DFT results

## orthorhombic Ca₂MgPd₂ (Immm, no. 71)
r2SCAN+D3(BJ)-ATM results
volume: 22 Å³ per atom

## tetragonal TiPt₈ (I4/mmm, no. 139)
PET-MAD-S 1.6 (machine-learned potential) results
volume: 15 Å³ per atom
experimental value: volume 14.96 Å³/atom (diffraction)

## hexagonal Zr₂Ga (P6₃/mmc, no. 194)
r2SCAN results
volume: 20 Å³ per atom
experimental value: Zr2Ga (I4/mcm): volume 20.39 Å³/atom (diffraction)

## monoclinic K₂IrCl₄F₂ (C2/m, no. 12)
r2SCAN results
volume: 23 Å³ per atom

## NbAsO3 (P21/m)
r2SCAN+rVV10 results
volume: 16 Å³ per atom

## trigonal Cs₃Ca₂CdF₉ (P3̄m1, no. 164)
r2SCAN results
volume: 18 Å³ per atom

## CsCl-type ScCu
r2SCAN results
volume: 17 Å³ per atom
experimental value: volume 17.26 Å³/atom (diffraction)

## trigonal MgCdHg₄Te₆ (P3m1, no. 156)
PBEsol results
volume: 34 Å³ per atom